the antifluorite dirubidium oxide (110) surface (slab thickness = 19.0 Å) was studied in optB86b-vdW, where its calculated smallest valence-to-conduction band gap at the same k-point equals 0.707 eV. Sr5CaO6 in C2/m was studied in v2-sregTM, where its calculated smallest valence-to-conduction band gap at the same k-point equals 3.400 eV. YSc$_{2}$InN$_{4}$ in #65 (-0.5% (001) biaxial strain) was studied in revTPSS, where its calculated smallest valence-to-conduction band gap at the same k-point equals 0.756 eV. Cd$_{4}$Se$_{3}$Te in #8 (-1.2% (100) biaxial strain) was studied in HSE06@PBE, where its calculated smallest valence-to-conduction band gap at the same k-point equals 1.066 eV. In the lab, C30H12O4 (P-1) shows an optical gap of 2.2 eV (film, UV-vis absorption onset). C$_{30}$H$_{12}$O$_{4}$ in #2 was studied in HSE06+D3(BJ), where its calculated smallest valence-to-conduction band gap at the same k-point equals 1.991 eV. Measurements on ZnS (sphalerite, F-43m) find a band gap of 3.6 eV (at Γ). NaCl-type zinc(II) sulfide was studied in r2SCAN+rVV10 (remark: doubtful: the gap is so narrow that the bands may be crossed or inverted), where its calculated smallest valence-to-conduction band gap at the same k-point equals 2.820 eV. SrBaSSe in R3m was studied in hybrid DFT (HSE06), where its calculated smallest valence-to-conduction band gap at the same k-point equals 3.430 eV. Within hybrid DFT (HSE06), BaGeAs2O8 in C2/m (+1.6% biaxial strain in the (001) plane) is found to have a calculated smallest valence-to-conduction band gap at the same k-point of 4.943 eV and a median optical excitation energy of 12.10 eV.